Calculated properties

Tl₂PBi (I-42d) by PBEsol (remark: doubtful; metallic, and in good metals electrons carry most of the heat; the lattice part leaves out scattering by electrons, so may be too high) -> mean lattice thermal conductivity at 300 K 0.738 W/(m K), lattice thermal conductivity across the c axis at 300 K 0.822 W/(m K), mean lattice thermal conductivity at 300 K with a single isotope of each element 0.739 W/(m K)
Ag4NiIr3(SO4)8 (P-1) by r2SCANh -> volume 12.5 Å³/atom
Ba₂La₂Cu₂Ti₂O₁₁ (P4/mmm) by r2SCAN+U -> formation energy -2.99 eV/atom
La₂YScO₆ (P2₁/c), at a temperature of 300 K by r2SCAN -> frequency below which heat is carried in 100 nm grains (50%) 62 cm-1, frequency below which heat is carried in 100 nm grains (90%) 233 cm-1
Sr4BiTe3 (Pm-3m) by r2SCAN+rVV10 -> plasma frequency 2.06 eV, rms Fermi velocity 3.29 ×10⁵ m/s, resistivity times mean free path 40.1 ×10⁻¹⁶ Ω m², spin polarisation of current -8 %
CrTiMoO6 (P42nm), (110) surface, ending in 3 O over Cr2Ti2Mo2O6 by r2SCAN+U -> moment within spheres of topmost atoms (Cr) 2.37 μB
Cu₆Fe₂ZrS₈ (P-4m2) by PBEsol+DMFT (remark: not the ground state) -> largest lasting moment of a d shell in the paramagnet 2.709 μB, largest instantaneous moment of a d shell 2.924 μB
RbTl(SO₄)₂ (R32) by r2SCAN (remark: has imaginary modes) -> most imaginary phonon frequency -57 cm-1, highest phonon frequency 1262 cm-1
rhombohedral BS, S-site Cl (Cl_S) by r2SCAN+rVV10 with HSE06 band edges -> transition level above valence band (+1/0) 1.56 eV, transition level below conduction band (+1/0) 1.39 eV, transition level above valence band (0/-1) 2.87 eV, transition level below conduction band (0/-1) 0.09 eV
hexagonal La₂O₃ (P-3m1), O-site C (C_O) by HSE06 (remark: the host may rearrange around C_O(+4); the host may rearrange around C_O(+2)) -> transition level above valence band (+4/+2) 2.89 eV, transition level below conduction band (+4/+2) 2.41 eV
lithiowodginite (LiTa₃O₈), Li-on-Ta antisite defect (Li_Ta), Wyckoff position 8f (0.24, 0.09, 0.75), at the chemical potential limit most favorable to the defect by r2SCAN with HSE06 band edges -> formation energy with Fermi level at valence band top (charge +3) 2.63 eV, formation energy with Fermi level at valence band top (charge +1) 4.25 eV, formation energy with Fermi level at valence band top (charge 0) 5.97 eV, formation energy with Fermi level at valence band top (charge -1) 7.49 eV, formation energy with Fermi level at valence band top (charge -3) 11.42 eV, formation energy with Fermi level at valence band top (charge -4) 13.06 eV
CaCd₂As₂ (P-3m1) by r2SCAN -> mean phonon frequency (Ca) 148 cm-1, mean phonon frequency (Cd) 95 cm-1, mean phonon frequency (As) 145 cm-1
Mn2Au4Zn3 (C2/m) by r2SCAN -> log moment slope with log volume 0.31
Zr₄GaC₂ (Cmcm) by r2SCAN -> nearest neighbours (Zr–C) 2.29 Å, nearest neighbours (Zr–Ga) 2.72 Å
a-Ta₂O₅ on a GaAs substrate by r2SCAN (remark: a learned potential made the glass; this method failed its lab check) -> insulator density 6.855 g/cm³, insulator's optical permittivity 3.909
TaNb₃Co₄Si₄ (P-43m) by LDA -> calculated band gap 0.83 eV
ScNiIrSi₃ (I4/mmm) by r2SCAN -> field gradient Vzz (Sc) -0.63 ×10²¹ V/m², field gradient's asymmetry (Sc) 0.00, quadrupole coupling size (Sc) 3.34 MHz, highest NQR line (Sc) 0.717 MHz, field gradient Vzz (Ni) -3.60 ×10²¹ V/m², field gradient's asymmetry (Ni) 0.00
LiGdHg7Zn7Se8S8 (Cm) by HSE06 -> calculated band gap 1.33 eV
MgSO₄ (I-4), ε_[001] = +0.5%, uniaxial by r2SCAN (remark: without LO-TO splitting) -> highest zone-center phonon frequency 1125 cm-1; vs observed: unstrained MgSO4 (Pnma): highest zone-centre phonon = 1256 cm⁻¹ (powder, Raman spectroscopy)
L12 PtPd3 (Pm-3m), -3% biaxial strain in the (001) plane, other dimensions held by PBEsol -> lowest optical phonon at the zone centre (negative if imaginary) 153.4 cm⁻¹
Al₂BiP (I-42d), P-site Ge (Ge_P) by r2SCAN+rVV10, against HSE06's band edges -> defect's donor level, below the conduction-band bottom 1.32 eV, defect's acceptor level, above the valence-band top 0.41 eV, defect's deepest level, from the nearer band edge 0.41 eV
Sr₄Al₆O₁₂Te (I-43m) by r2SCAN -> electronic permittivity by r2SCAN 2.92
RbCoRhSe₃ (P2₁/m) by r2SCAN -> formation energy -0.70 eV/atom
BaUON₂ (P4/mmm) by r2SCAN shifted to the HSE06 gap -> refractive index at long wavelengths 2.85, electronic permittivity 8.11, refractive index at 589 nm 3.11, birefringence at long wavelengths 0.652, birefringence at 589 nm 0.792, onset of direct absorption at 1 per μm 1.72 eV
Ni₂B (I4/mcm), at 1.5 GPa by AM05 -> density of states within about 0.2 eV of the Fermi level 0.607 states/eV per atom
MgAu₂ (C2/m) by r2SCAN -> states at the Fermi level 0.29 per eV per atom
EuHgBr₂ (R-3m) by r2SCAN+rVV10 shifted to the HSE06 gap -> refractive index at 589 nm (across c) 1.96, refractive index at 589 nm (along c) 1.88
delta-Pd₂Al₃ by r2SCAN+rVV10 -> shear modulus 75 GPa, Young's modulus 193 GPa
Ca₅GeSi₂ (I4/mcm) by r2SCAN -> interband ε2 (3 eV) 13, interband ε2 (5 eV) 5.3
Pt2TiIn (Pmmn) by r2SCAN -> states at the Fermi level 0.66 per eV per atom
Zr₂RuPdSb₂ (I-42d), p-type transport by r2SCAN+SOC (remark: The undoped crystal's own electrons and holes change the coefficient by 10 μV/K or more up to 10¹⁹ per cm³ at 900 K, and the second set's often at heavier doping and lower temperature too. Those values hang on the gap, and on giving electrons and holes the same relaxation time. HSE06 gives these bands a gap of 1.14 eV) -> highest power factor over relaxation time (300 K) 28 ×10¹⁰ W/(m K² s), highest power factor over relaxation time (600 K) 66 ×10¹⁰ W/(m K² s), highest power factor over relaxation time (900 K) 87 ×10¹⁰ W/(m K² s)
AgZn₂InS₄ (I-42m) by LDA -> formation energy -0.63 eV/atom